Simulation summary

We ran r²SCAN+rVV10 on HgIn2Se4 (mercury indium selenide) (space group Pc) and found that its ρ_calc is 6.20 g cm⁻³, its energy relative to competing phases is 5 meV per atom and its E_coh is 2.98 eV per atom. In experiments on HgIn2Se4 (defect chalcopyrite, I-4), the density is 6.3 g/cm³.
When ScPdSn (space group F-43m) is calculated with LDA, the mean atomic volume is 20.5 Å³ per atom.
When In2WO4 (space group P-3m1) is calculated with r²SCAN, the ρ_calc is 5.87 g cm⁻³, the energy relative to competing phases is 137 meV per atom and the E_coh is 5.10 eV per atom.
We ran GGA-PBEsol on RbIn (space group Fd-3m) and found that its bulk elastic modulus is 16 GPa.
We ran GGA-PBEsol on Li2SnF6 (lithium hexafluorostannate) (space group P-31m) and found that its εs is 7.0.
We ran r²SCAN+rVV10 on NaC4Bi2 (space group P21/m) and found that its formation energy from the elements is -0.02 eV per atom.
When the (031) surface of LaPtGe (space group Pmmn) is calculated with r²SCAN, the specific surface energy is 1.13 J m-2.
When Mn2CrCl6 (space group C2/m) is calculated with r²SCAN+U, the theoretical direct gap Eg^dir is 1.57 eV.
When AgI2 (space group C2/m) is calculated with r²SCAN+rVV10, the formation energy from the elements is -0.14 eV per atom.
We ran HSE on Ba(SH)(SeH) (space group P-1) and found that its theoretical energy gap is 4.15 eV.
When Pd2AgH2 (space group I4/mmm) (temperature: 300) is calculated with self-consistent phonons (a learned potential corrected by PBEsol, on DFT's structure as the potential relaxed it when warm), the static frequency of the softest superlattice mode at 300 K from SCPH using an interatomic potential corrected to PBEsol is 24 cm-1, the static frequency of the softest cell-doubling phonon at 300 K (SCPH, PBEsol-corrected potential) is 47 cm-1, the static frequency of the lowest zone-centre optic mode at 300 K from SCPH using a potential corrected to PBEsol is 87 cm-1, the anharmonicity score σ^A with nuclear quantum effects at T = 300 K from SCPH using an ML potential corrected to PBEsol is 0.59, the V_atom (300 K, SCPH, PBEsol-corrected machine-learned force field) is 10.33 Å³ per atom and the vibrational free energy at 300 K (SCPH, PBEsol-corrected ML potential) is 15.0 meV per atom.
When ordered NaI0.75Br0.25 (space group Pm-3m) is calculated with PET-OMAD-S (machine-learned potential), the bulk elastic modulus is 17 GPa.
When InGaAlP3 (space group P3m1) is calculated with GW (G0W0@PBE), the theoretical energy gap is 1.85 eV.
When SrPtGa3 (space group Cmcm) is calculated with r²SCAN, the 300 K resistivity of 8-nm-wide square nanowires calculated with the r²SCAN functional is 42.3 μΩ·cm.
When Y2FeH6 (space group Fm-3m) is calculated with r²SCAN, the formation energy from the elements is -0.55 eV per atom.
When GaAl2P2Sb (space group Cm) is calculated with PET-OMat-S (machine-learned potential) (remark: doubtful), the average lattice thermal conductivity at 300 K is 19.71 W m⁻¹ K⁻¹ and the directionally averaged lattice thermal conductivity at 300 K without isotope scattering is 20.00 W m⁻¹ K⁻¹.
We ran r²SCAN on CsLaCu2Sb2 (space group P-3m1) and found that its mean atomic volume is 29.6 Å³ per atom.
We ran PET-OMAD-S+D3(BJ) (machine-learned potential) on a sheet of ZrSSe (space group P3m1) (1 layer) and found that its energy of cleavage is 0.71 J m-2.
When a hexagonal gallium monophosphide(11-20) slab (7.7-Å-thick slab) is calculated with WC, the theoretical lowest direct band-gap energy E_dir is 1.851 eV. When GaP (wurtzite, P63mc) is measured, the band gap is 2.13 eV (nanostructure, 4 K).
When Rh2ZnB2 (space group I4/mmm) is calculated with anisotropic Eliashberg theory in PBEsol, the critical temperature within the anisotropic Migdal–Eliashberg formalism is 0.0 K.
We ran r²SCAN on Zr3P (space group Pnma) and found that its ρ_calc is 6.35 g cm⁻³, its energy relative to competing phases is 19 meV per atom, its E_coh is 6.04 eV per atom and its electronic DOS g(EF) is 0.81 per eV per atom.
When KBO2 (space group R-3c) is calculated with r²SCAN, the ρ_calc is 2.40 g cm⁻³, the energy relative to competing phases is -49 meV per atom and the E_coh is 5.65 eV per atom. In the lab, it shows a density of 2.3 g/cm³ (298 K).
When CuAlO2 (space group P3m1) is calculated with SevenNet-0 (machine-learned potential), the C44 is 13.40 GPa.
We ran GW (G0W0@PBEsol) on zinc blende beryllium monosulfide (space group F-43m) and found that its theoretical lowest direct band-gap energy E_dir is 7.227 eV.